DFT results

We ran r²SCAN+D3(BJ) on scandium dioxide (C2/m, monoclinic) and found that its volume is 10.4 Å³/atom.
We ran hybrid DFT (HSE06) on SrAu2GeS2Se2 (P1) and found that its volume is 28.1 Å³/atom.
In the lab, CaMgSi2O6 (C2/c) shows a volume of 10.96 Å³/atom (297 K, diffraction). We ran revPBE on diopside (calcium magnesium metasilicate) (C2/c, monoclinic) and found that its volume is 11.8 Å³/atom.
When Sr4ON2 (Cmc21) is calculated with r²SCAN+rVV10, the volume is 19.7 Å³/atom.
We ran SOGGA on ruthenium monoboride (P-6m2, hexagonal) and found that its volume is 9.8 Å³/atom.
When CFN (Imm2, orthorhombic) is calculated with DFT-LDA, the volume is 14.3 Å³/atom.
When Zr2Al (I4/mcm, tetragonal) is calculated with AM05, the volume is 20.4 Å³/atom.
We ran DFT (r2SCAN) on AgAu7Ga2Sb2 (I4/mmm) and found that its volume is 21.2 Å³/atom.
We ran DFT (r2SCAN) on TlAg2CuF8 (I-4, tetragonal) and found that its volume is 13.2 Å³/atom.
As measured, TiFeO3 (R-3) has a volume of 10.53 Å³/atom (diffraction). We ran mBEEF on TiFeO3 (Amm2) and found that its volume is 11.8 Å³/atom.
In the lab, DyCoO3 (Pnma) shows a volume of 10.35 Å³/atom (diffraction). When dysprosium cobaltite (Pnma, orthorhombic) is calculated with r²SCAN+U, the volume is 10.2 Å³/atom.
We ran DFT (r2SCAN) on Ta7Ni (Im-3m) and found that its volume is 17.1 Å³/atom.
When Ba2Mg2SiGe (Pmc21) is calculated with DFT (r2SCAN), the volume is 28.1 Å³/atom.
When Ti5Mo4 (P-3m1, trigonal) (+1.2% equibiaxial strain in (10-10)) is calculated with PET-OMat-S (machine-learned potential), the volume is 16.2 Å³/atom.
When RuRhPtAl3 (Amm2, orthorhombic) (-1.5% equibiaxial strain in (001)) is calculated with HSE12, the volume is 13.1 Å³/atom.
When Mo3As5 (C2/m, monoclinic) is calculated with r²SCAN+rVV10, the volume is 17.9 Å³/atom.